The first ionization potential of the aluminum (Al) atom is 5.99 eV.

The element astatine (At) has a first ionization potential of 9.32 eV.